{"compound": "Co2Ni2GePb", "space_group": "P4mm", "method": "r²SCAN", "remark": "doubtful: the run may have ended in a false, metastable or unconverged electronic or spin state", "lowest zone-centre optic mode frequency (negative when imaginary) [1/cm]": -136.2}
{"compound": "SrRh2GeSi", "space_group": "P4/nmm", "method": "r²SCAN", "CIELAB lightness L*": 77, "CIELAB red-green coordinate a*": 5, "color parameter b*": 6, "C* (CIELAB color)": 8}
{"compound": "tetragonal NiPd₅Pt₂", "space_group": "I4/mmm", "method": "HSE06", "calculated band gap Eg [eV]": 0.00}
{"compound": "Fe7Pt6", "space_group": "R-3m", "method": "r2SCAN+DMFT at 600 K with a fixed double counting, paramagnetic, with an assumed rate for phonons", "ρ_DMFT(600 K) [micro-ohm cm]": 90, "Seebeck coefficient S of the paramagnetic phase at T = 600 K from DMFT [uV/K]": 2}
{"compound": "scheelite-type lutetium vanadate", "system": "F-for-O substitution, in the growth regime where the defect forms most readily", "method": "r2SCAN with HSE06 band edges", "defect formation energy ΔHD,q (q = +1, EF = EV) [eV]": -2.19, "defect formation energy ΔHD,q (q = 0, EF = EV) [eV]": 0.59}
{"compound": "hexagonal CePd₂Zn₃", "space_group": "P6/mmm", "method": "r²SCAN", "volume-specific absorption cross-section σ_abs/V of a small sphere in H₂O (400–700 nm) [μm²/μm³]": 26, "volume-specific absorption cross-section σ_abs/V of a small sphere in H₂O (700–1350 nm) [μm²/μm³]": 5.0}
{"compound": "monoclinic Ag₂HgGeTeS₃", "space_group": "Cm", "method": "HSE06 + SOC", "undoped electrical conductivity over relaxation time at 600 K [×10¹⁸ per Ω m s]": 0.0024, "undoped electrical conductivity over relaxation time at 900 K [×10¹⁸ per Ω m s]": 0.057}
{"compound": "tetragonal LiZn₂AlS₄", "space_group": "I4̄2m", "method": "r²SCAN", "CBM effective mass [m0]": 0.26}
{"compound": "orthorhombic Ca₃Au₂Ga₉", "space_group": "Immm", "method": "r²SCAN", "bare conduction-electron plasma energy Ep [eV]": 3.90, "lowest of the three principal unscreened plasma energies [eV]": 3.13, "lowest plasmon excitation energy [eV]": 13.59, "localized surface plasmon resonance quality factor −ε1/ε2 at 633 nm": 0.20, "opaque-surface solar absorptance α_sol [%]": 35, "daylight transmission at 10 nm thickness [%]": 15}
{"compound": "triclinic C₇H₁₀CuO₁₀", "space_group": "P1̄", "method": "r2SCAN+rVV10", "ΔE to next VB (same spin) [eV]": 0.39, "depth of the opposite-spin valence-band top below the VBM [eV]": 0.26}
{"compound": "trigonal Ba₅Pt₂O₉", "space_group": "P321", "system": "N-for-O substitution, 3f site at (0.15, 0, 0.5)", "method": "r2SCAN with HSE06 band edges", "transition level ε(0/-) measured from the VBM [eV]": 1.77, "transition level ε(0/-) measured down from the CBM [eV]": 1.90}
{"compound": "monoclinic BaRa₃Pd₂O₆", "space_group": "C2", "method": "r²SCAN", "V/N [Å³ per atom]": 18.5}
{"compound": "monoclinic Mg₂BeO₃", "space_group": "Cc", "method": "r²SCAN", "V/N [Å³ per atom]": 9.9}
{"compound": "Ti₂Pd₃ on ZnO (0001)", "method": "r²SCAN", "γ_int [J/m^2]": -1.42}
{"compound": "Ca3SnTe4", "space_group": "R-3m", "method": "r2SCANh", "calculated band gap Eg [eV]": 2.04}
{"compound": "tetragonal FeAlSn", "space_group": "I4mm", "system": "(001) in-plane biaxial strain of +1.5%", "method": "LAK", "remark": "doubtful", "average in-plane stress (tensile positive) [GPa]": 0.695}
{"compound": "RbCuHfSe2S", "space_group": "Cmcm", "method": "r2SCAN + SOC", "valence-band spin splitting Δv [meV]": 0.00, "VB spin-splitting coefficient α [eV Å]": 0.00, "energy separation of the spin-split conduction bands [meV]": 0.00, "linear spin-splitting coefficient of the conduction band [eV Å]": 0.00}
{"compound": "tetragonal MnAu₄Zn₅", "space_group": "P4/mmm", "method": "r²SCAN", "calculated band gap including spin-orbit coupling [eV]": 0.00}
{"compound": "Ti3Sb", "space_group": "Pm-3n", "system": "-2.4% biaxial strain in the (001) plane", "method": "r²SCAN", "calculated band gap Eg [eV]": 0.00, "measured": "unstrained Ti3Sb (Pm-3n): band gap = 0 eV (a metal, no gap)"}
{"compound": "monoclinic CuTa₂S₆", "space_group": "C2/m", "method": "r2SCAN+rVV10", "density of electronic states at εF [per eV per atom]": 0.37}
{"compound": "monoclinic CsRb₂K₂ReO₆", "space_group": "C2/m", "method": "r2SCAN shifted to the HSE06 gap", "refractive index at 589 nm for light polarized along b": 1.99, "real part of the refractive index at 589 nm with the electric field 19° off the a axis": 2.00, "n(589 nm) at 37° from c": 2.06}
{"compound": "tetragonal LaAu₈Zn₄", "space_group": "I4/mmm", "method": "r²SCAN", "bare plasma frequency ωpl [eV]": 5.49, "square root of the mean-square Fermi velocity [×10⁵ m/s]": 7.96, "ρλ [×10⁻¹⁶ Ω m²]": 13.5, "ωp,min [eV]": 5.39, "largest intraband plasma frequency [eV]": 5.54, "best-axis ρλ [×10⁻¹⁶ Ω m²]": 13.5}
{"compound": "orthorhombic Cd₄Te₃Se", "space_group": "Pmm2", "system": "native Se interstitial", "method": "HSE06", "remark": "further charges may be stable", "transition level ε(2+/0) measured from the VBM [eV]": 0.02, "transition level ε(2+/0) measured down from the CBM [eV]": 1.37}
{"compound": "trigonal Na₂Ni(SeO₃)₂", "space_group": "P3̄", "method": "r2SCAN+U", "CBM effective mass [m0]": 5.50}